Zn3LiKO4 (Cm), (001) plane strained biaxially by +1%
functional: DFT-r2SCAN
atomic volume: 12.4 Å^3/atom

Si3Se4 (Pbam)
functional: DFT-PBEsol
remark: doubtful: it relaxed to a cell whose proportions differ from the given one's by over 8%
atomic volume: 20.5 Å^3/atom

Pa2CrSrO8 (Cmmm)
functional: DFT-r2SCAN
atomic volume: 14.2 Å^3/atom

SnRhNiLaP (P4/nmm)
functional: DFT-r2SCAN
atomic volume: 18.4 Å^3/atom

Fe8Cr (I4/mmm)
functional: DFT-r2SCAN
atomic volume: 11.8 Å^3/atom

Hf3SnSi (Cmmm)
functional: DFT-PBEsol
remark: doubtful
atomic volume: 19.6 Å^3/atom

Zr3La (P4/mmm)
functional: vdW-DF-cx
atomic volume: 24.9 Å^3/atom

PdCo3Si4 (R3)
functional: PET-OMAD-S (machine-learned potential)
atomic volume: 11.3 Å^3/atom

Al2(C8H22N2)(PO4)2F2 (P-1)
functional: r2SCAN+D4
atomic volume: 9.2 Å^3/atom
expt.: volume = 9.65 Å³/atom (293 K, diffraction)

CePuVN4 (P-1)
functional: DFT-r2SCAN
atomic volume: 12.6 Å^3/atom

ordered Ga0.75Al0.25N (R3m), [11-20] axis strained uniaxially by -0.8%
functional: DFT-PBEsol
atomic volume: 11.1 Å^3/atom

RuFeCs4O6 (Amm2)
functional: r2SCAN+U
atomic volume: 19.9 Å^3/atom